Calculated properties

[DFT-r2SCAN] Pd in Fm-3m, -1.2% uniaxial strain along [001]: ab-plane ρ × λ = 4.394 10⁻¹⁶ Ω m², c-axis resistivity scaling figure of merit (ρ0λ) = 4.427 10⁻¹⁶ Ω m², E_strained − E_unstrained = 0.366 meV per atom, axial stress under uniaxial loading (tensile positive) = -0.703 GPa
[vdW-DF2] rhombohedral boron nitride, 2D form, 1 layer: cleavage energy Ecl = 0.4 J/m2
[DFT-PBEsol] ordered Ta0.75Nb0.25 in Fm-3m: bulk modulus = 204 GPa
[DFT-r2SCAN] CoMn2Sb2 in Ibam: net magnetic moment μ = 1.8 Bohr magnetons per atom
[r2SCAN+U] Co2NiO6Sr in C2/m: average volume per atom = 12 Å³/atom
[DFT-r2SCAN] TiAlN2 in I-42d, on the lattice of GaAlN2: calculated electronic band gap = 0.0 eV
[DFT (LDA)] VO in Pm-3m (remark: without LO-TO splitting): highest optical phonon frequency at Γ = 588 cm⁻¹
[anisotropic Eliashberg theory in PBEsol] Al3CaZn in I4mm: superconducting critical temperature Tc (anisotropic Migdal–Eliashberg) = 0.0 K
[PBEsol, quasi-harmonic to first order] BaPtSn3 in I4mm: PBEsol coefficient of linear thermal expansion (CLTE) at 300 K, averaged over the three axes = 12.5 ppm/K, average linear thermal expansion coefficient from 300 to 1000 K calculated with PBEsol = 12.9 ppm/K, GGA-PBEsol mean Grüneisen coefficient at 300 K = 1.69, PBEsol thermal pressure coefficient at 300 K = 2.60 MPa/K
[PET-OMAD-S (machine-learned potential)] BiNSr3 in Pm-3m: average volume per atom = 28 Å³/atom
[DFT-r2SCAN] Al2N4NaTa in R-3m: calculated electronic band gap = 1.2 eV
[DFT-PBEsol] H2Na7O12P3 in Pmn2_1: ρ_calc = 2.35 g/cm^3
[r2SCAN+rVV10] In2SiCl6 in Fm-3m: ρ_calc = 3.57 g/cm^3, decomposition energy (negative if stable) = 87 meV per atom, energy of cohesion = 3.21 eV/atom
[DFT-PBEsol] ordered In0.25Sc0.25Al0.5N in R-3m: electron effective mass = 0.47 m_0
[r2SCAN+rVV10] Be2O5U in R-3m: average volume per atom = 11 Å³/atom
[rev-vdW-DF2] 2H-lead(II) iodide: calculated ΔE (lowest direct gap − fundamental gap, free-standing 1L) = 0.35 eV, isolated-layer ionization energy IE (work function if metallic) = 6.51 eV, vacuum level difference across the freestanding monolayer = 0.00 eV, calculated band gap increase from bulk to freestanding monolayer = 0.40 eV, isolated-layer net areal moment density m/A = 0 μB per nm²
[DFT-r2SCAN] BaAg2SnS4 in I-42m: net magnetic moment μ = 0.0 Bohr magnetons per atom
[DFT-PBE] BaPd3 in Pm-3m: ΔEf = -0.3 eV/atom
[r2SCAN+rVV10] Ge2I2Po in R3m: average volume per atom = 34 Å³/atom
[DFT-PBEsol] indium (In) in I4/mmm: ab-plane ρ × λ = 6.670 10⁻¹⁶ Ω m², c-axis resistivity scaling figure of merit (ρ0λ) = 7.492 10⁻¹⁶ Ω m²
[DFT-r2SCAN] B6NbScV in P-6m2: ρ_calc = 5.22 g/cm^3, energy of cohesion = 6.66 eV/atom, density of states at the Fermi level = 0.22 per eV per atom
[DFT-HSE06] CaO3U in Pnma: calculated smallest direct gap = 2.50 eV
[DFT-PBEsol] Ga2PN in P-4m2: highest zone-center phonon frequency of the computed cell = 491.3 cm⁻¹, formation energy referenced to the F-43m phases of GaP and GaN = 236.2 meV per atom
[DFT-PBEsol] lanthanum yttrium oxide (LaYO3) in P3m1, at 6 GPa (remark: without LO-TO splitting): highest optical phonon frequency at Γ = 510 cm⁻¹
[DFT (LDA)] C2CaK2O6 in R-3m, -3% biaxial strain in the (10-10) plane, other dimensions held: E_strained − E_unstrained = 11.59 meV per atom, average of the two in-plane principal stresses (tension taken as positive) = -5.177 GPa
[MS2] alpha-iron: calculated electronic band gap = 0.0 eV; vs experiment: band gap 0 eV (a metal, no gap)
[MACE-MPA-0+D3(BJ) (machine-learned potential)] BiFS2Sr in P4/nmm, 2D form, 1 layer: cleavage energy Ecl = 0.8 J/m2
[DFT-PBE] Pd2Si2Zr in I4/mmm, no spin: average volume per atom = 16 Å³/atom
[DFT-r2SCAN] PbThTe in P4/nmm: phonon contribution to the resistivity at T = 300 K along the best-conducting axis = 9.24 μΩ-cm, ratio of the largest to the smallest principal resistivity = 25.78, Ziman resistivity ρe-ph at T = 77 K (r²SCAN) = 2.82 μΩ-cm, r2SCAN relative temperature coefficient of the electron-phonon resistivity, d(ln ρ)/dT, at 300 K = 0.34 % per K, r2SCAN Drude scattering time τ at 300 K = 19.8 fs, Drude plasma frequency calculated with r2SCAN = 4.26 eV
[HSE06@PBE] wurtzite cadmium sulphide in P6_3mc: calculated largest eigenvalue gap in the neighborhood of the Fermi level = 2.206 eV, calculated energy gap between occupied and unoccupied states = 2.206 eV; vs experiment: band gap 2.42 eV (bulk)
[r2SCAN+U] uranyl chloride (UO2Cl2) in Pnma: ρ_calc = 5.23 g/cm^3; vs experiment: density 5.28 g/cm³
[r2SCAN with spin-orbit coupling] IrSbS in Pca21: r2SCAN Rashba coefficient αR at the valence band maximum = 1.04 eV Å, valley splitting at the valence band maximum (r2SCAN) = 0.000 meV